Simulation summary

LaCuAu3 (Cmcm, no. 63) | r²SCAN | mean La Bader volume 22.0 Å³ | mean Cu Bader volume 13.2 Å³ | mean Au Bader volume 23.2 Å³
Cu2Zn2VW3O16 (P2, no. 3) | r²SCAN | volume per atom 10.5 Å³/atom
Tl2Y2PaSe6 (C2/m, no. 12) | r2SCAN+rVV10 shifted to the HSE06 gap | index of refraction at 589 nm for light polarized perpendicular to the ab-plane 2.52 | a-axis refractive index at 589 nm 2.62 | index of refraction for b-polarized light (589 nm) 2.65
HfMnCoPt (Pmmm, no. 47), -0.5% isotropic strain within the (001) plane | r2SCAN-L | calculated energy band gap 0.00 eV
K2MnZr3S8 (R3m) | r2SCAN+rVV10 | calculated energy band gap 0.80 eV
LaMnInSe3 (P2_1/m, no. 11) | r2SCAN+rVV10 | convex hull distance ΔE_hull 65 meV per atom | E_coh 4.41 eV/atom | density ρ 5.49 g/cm3
Ni6Zn5Ga (P2/m, no. 10) | r²SCAN (remark: metallic, and in good metals electrons carry most of the heat) | B/G 2.36 | speed of sound (longitudinal) 5.49 km s⁻¹ | transverse sound velocity 2.86 km s⁻¹ | average sound speed v_avg 3.20 km s⁻¹ | Debye temperature 420 K | minimum lattice thermal conductivity 1.2 W/m·K
Fe5Ir7 (Cmmm, no. 65) | r²SCAN | volume per atom 13.4 Å³/atom
CuCoOS (P2_1/m, no. 11) | r²SCAN | bare plasma frequency ω_pl 1.30 eV | root-mean-square Fermi velocity 1.71 ×10⁵ m/s | product of resistivity and mean free path 53.5 ×10⁻¹⁶ Ω m² | minimum plasma frequency 0.72 eV | Drude plasma energy (maximum over directions) 1.73 eV | resistivity × MFP along the best axis 36.1 ×10⁻¹⁶ Ω m²
CdC4N2H4Cl2 (C2/m), H vacancy | r2SCAN+rVV10 with HSE06 band edges | E_ZPL (hole capture, initial charge 0) 2.50 eV | structural relaxation energy after a defect of charge 0 captures a hole 2.64 eV
CaIr2Al2 (P4/nmm) | r²SCAN | bare plasma frequency ω_pl 3.83 eV | root-mean-square Fermi velocity 5.57 ×10⁵ m/s | product of resistivity and mean free path 19.9 ×10⁻¹⁶ Ω m² | minimum plasma frequency 2.41 eV | Drude plasma energy (maximum over directions) 4.36 eV | resistivity × MFP along the best axis 15.5 ×10⁻¹⁶ Ω m²
Tl2AuInBr6 (P1) | r2SCAN+rVV10 | centre of gravity of the occupied In 5s states with respect to the top of the valence band -6.04 eV | 5p orbital population per In atom (occupied states) 1.5 | 4p orbital population per Br atom (occupied states) 5.3 | centre of gravity of the occupied Br 4p states with respect to the top of the valence band -1.88 eV
BiScSe2 (R-3m, no. 166) | r2SCAN+rVV10 | orbital-resolved DOS at E_F for Bi 6s (eV⁻¹ per Bi atom) 0.018 | orbital-resolved DOS at E_F for Bi 6p (eV⁻¹ per Bi atom) 0.50 | orbital-resolved DOS at E_F for Sc 3d (eV⁻¹ per Sc atom) 0.029 | orbital-resolved DOS at E_F for Se 4p (eV⁻¹ per Se atom) 0.020
Ti3TaW4(100) slab (Cmm2, no. 35), film thickness 4.7 Å | r²SCAN | DOS within ~0.2 eV of E_F 1.023 states/eV per atom
Ba3P2Se8 (P21/c), Sr on Ba's site, site 4e at 0.42 0.52 0.33, in the growth that favours it most | r2SCAN+rVV10 with HSE06 band edges | formation energy ΔE_f with the Fermi level at the center of the bandgap 0.38 eV
tetragonal SrO2(001)/monoclinic Cu2SiS3(010) | r2SCAN+rVV10 | work of interfacial separation 1.28 J/m2 | smallest cross-interface atomic separation 1.57 Å | interface dipole potential step ΔV -0.19 eV
K2LuInO4 (P2/m, no. 10) | SevenNet-0 (machine-learned potential) (remark: without LO-TO splitting) | highest phonon wavenumber at q = 0 (without LO–TO splitting) 493 cm-1
C10H5F3N4S (P-1, no. 2) | r2SCAN+rVV10 | m_e* (DOS) 5.4 m_0 | effective density of states in the conduction band at 300 K 3.1e+20 cm^-3 | energy difference between the first and second conduction bands 0.18 eV | hole effective mass 3.8 m_0 | valence-band density-of-states effective mass 4.6 m_0 | VB effective density of states at 300 K 2.4e+20 cm^-3
Mg4GaPb (P4/mmm, no. 123) | PET-OMat-S (machine-learned potential) | volume per atom 25.2 Å³/atom
Rb4ThO4 (C2/m, no. 12) | r²SCAN | mean Rb Bader volume 28.0 Å³ | mean Th Bader volume 19.3 Å³ | mean O Bader volume 17.8 Å³
ordered In0.25Al0.75Sb (I-42m, no. 121), +2% isotropic strain within the (100) plane | LDA | calculated minimum direct energy gap 0.522 eV
Sr6NiCu (P-31c, no. 163) | r²SCAN | net magnetization 0.00 μ_B/atom
CaH2Br2 (P-1, no. 2) | HSE06 | calculated energy band gap 6.11 eV
NaScAg2Cl6 (R3, no. 146), pressure: 6 GPa | r²SCAN (remark: doubtful) | m_e* 2.70 m_0
tetragonal SrHCl(001)/TiO2(100) (P4_2/mnm), fit 2 | r2SCAN+rVV10 | work of interfacial separation 0.198 J/m2 | smallest cross-interface atomic separation 3.08 Å | interface dipole potential step ΔV -0.00829 eV
zinc-blende CdSe (F-43m) | r2SCAN+rVV10 | elastic shear modulus 14.4 GPa | Young modulus 39.8 GPa | transverse contraction ratio 0.38 | density ρ 5.60 g/cm3 | B 54.0 GPa | universal anisotropy factor A_U 1.3; vs lab value: density = 5.66 g/cm³ (zinc blende); CdSe (F-43m): Young's modulus = 53 GPa (film, on GaSb (211)B substrate, nanoindentation); CdSe (P63mc): shear modulus = 15.29 GPa (polycrystal, 295 K, from pulse-echo speeds of sound), Poisson's ratio = 0.37, bulk modulus = 53 GPa
Rb4AgZn3F12 (Im-3m, no. 229) | r²SCAN | Ag local moment 0.48 μB | Zn local moment 0.03 μB
Au4GaGe (P4/mmm, no. 123) | r²SCAN | density of states at the Fermi energy including spin-orbit interaction 0.35 per eV per atom
Y5Si4 (P2_1/c, no. 14) | r²SCAN (remark: metallic, and in good metals electrons carry most of the heat) | B/G 1.73 | speed of sound (longitudinal) 5.55 km s⁻¹ | transverse sound velocity 3.17 km s⁻¹ | average sound speed v_avg 3.53 km s⁻¹ | Debye temperature 367 K | minimum lattice thermal conductivity 0.81 W/m·K
AgIn3Sb2Te2 (P-4m2) | r2SCAN+rVV10 | elastic shear modulus 17 GPa | Young modulus 46 GPa
FrInSe2 (R-3m, no. 166) | HISS | incompressibility 42 GPa
Cs2U(PO4)2 (P-3m1) | r2SCAN+U | convex hull distance ΔE_hull 0.0 meV per atom | density ρ 4.33 g/cm3